{"formula": "rock-salt rubidium iodide", "sg": "Fm-3m, #225", "xc": "LDA", "calculated minimum direct band gap [eV]": 3.748, "observed": "band gap 6.3 eV (rock salt, mostly low-temperature values)"}
{"formula": "CdMgSe2", "sg": "P3m1, #156", "xc": "HSE06", "calculated minimum direct band gap [eV]": 2.399}
{"formula": "Hf3ZrSe8", "sg": "P2/m", "case": "sheet, 1 layer", "xc": "HSE06@PBE", "calculated minimum direct band gap [eV]": 1.277}
{"formula": "rock-salt rubidium fluoride", "sg": "Fm-3m, #225", "xc": "PBE", "calculated minimum direct band gap [eV]": 5.544, "observed": "band gap 10.3 eV (rock salt, mostly low-temperature values)"}
{"formula": "GaAlN2", "sg": "R-3m, #166", "case": "cell parameters taken from ScGaN2", "xc": "LDA", "calculated minimum direct band gap [eV]": 1.522}
{"formula": "LiC", "sg": "Immm, #71", "case": "+0.8% (001) biaxial strain", "xc": "PBEsol", "calculated minimum direct band gap [eV]": 3.487}
{"formula": "antifluorite dilithium telluride", "case": "+2.4% strain applied along the [111] axis", "xc": "PBE+D3", "remark": "doubtful", "calculated minimum direct band gap [eV]": 3.824}
{"formula": "AlSrGeH", "sg": "P3m1, #156", "xc": "revPBE", "calculated minimum direct band gap [eV]": 1.310}
{"formula": "AlBN2", "sg": "P-4m2, #115", "xc": "r2SCAN", "calculated minimum direct band gap [eV]": 3.691}
{"formula": "TaYSe4", "sg": "P2/c, #13", "xc": "HSE06@PBE", "calculated minimum direct band gap [eV]": 1.614}
{"formula": "hafnium zirconate (HfZrO4)", "sg": "P2_1, #4", "xc": "r2SCAN", "calculated minimum direct band gap [eV]": 4.749}
{"formula": "SiGe3(11-20) slab", "sg": "R3m, #160", "case": "H-passivated thin film, t = 6.0 Å", "xc": "HSE06@PBE", "calculated minimum direct band gap [eV]": 2.102}
{"formula": "AlGa2SbAs2", "sg": "I-4m2, #119", "xc": "HSE06@PBE", "calculated minimum direct band gap [eV]": 0.982}
{"formula": "cubic aluminium nitride", "sg": "F-43m, #216", "case": "-0.75% strain applied along the [111] axis", "xc": "B3PW91", "calculated minimum direct band gap [eV]": 5.907, "observed": "AlN (F-43m): smallest direct gap 5.93 eV (film, spectroscopic ellipsometry)"}
{"formula": "platinous sulfide (PtS)", "sg": "P4_2/mmc, #131", "case": "uniaxial strain ∥ [001]: +3%, transverse dimensions constant", "xc": "GW (G0W0 from PBE)", "remark": "doubtful: the gap is so narrow that the bands may be crossed or inverted", "calculated minimum direct band gap [eV]": 0.940, "observed": "PtS (tetragonal, B17, P42/mmc): band gap 0.64 eV (polycrystal, thermal gap, p-type)"}
{"formula": "w-BN", "sg": "P63mc", "case": "+4.5% shear strain between [1-100] and [0001]", "xc": "HSE03", "calculated minimum direct band gap [eV]": 9.572, "observed": "BN (hexagonal (layered), P63/mmc): smallest direct gap 6.42 eV (film, 300 K, photocurrent excitation spectroscopy)"}
{"formula": "zinc-blende aluminium arsenide", "sg": "F-43m, #216", "xc": "GW (G0W0 from PBE)", "calculated minimum direct band gap [eV]": 2.936, "observed": "smallest direct gap 3.0 eV (298 K)"}
{"formula": "In2AlPAs2", "sg": "I-4m2", "case": "on the lattice of In2GaPAs2", "xc": "PBEsol", "calculated minimum direct band gap [eV]": 0.591}
{"formula": "O3-sodium cobalt oxide", "case": "+1% (0001) biaxial strain", "xc": "B3LYP", "calculated minimum direct band gap [eV]": 4.210}
{"formula": "Ca3BN3", "sg": "P4/mmm", "case": "(110) surface, 10.0 Å film", "xc": "HSE06@PBE", "calculated minimum direct band gap [eV]": 1.739}
{"formula": "cristobalite-type BPO4", "sg": "I-4", "case": "at 8 GPa", "xc": "HSE06@PBE", "calculated minimum direct band gap [eV]": 10.51}
{"formula": "zinc-blende ZnSe", "sg": "F-43m", "xc": "PBE0@PBE", "calculated minimum direct band gap [eV]": 3.126, "observed": "band gap 2.8 eV (bulk)"}
{"formula": "potassium fluoride (KF)", "sg": "Fm-3m, #225", "case": "-1% (001) biaxial strain", "xc": "GW (G0W0 from LDA)", "calculated minimum direct band gap [eV]": 10.25, "observed": "unstrained KF (Fm-3m): band gap 10.9 eV"}
{"formula": "GaAlAsSb", "sg": "R3m", "case": "+2% biaxial strain in the (0001) plane, other dimensions held", "xc": "PBE", "remark": "doubtful: the gap is so narrow that the bands may be crossed or inverted", "calculated minimum direct band gap [eV]": 0.143}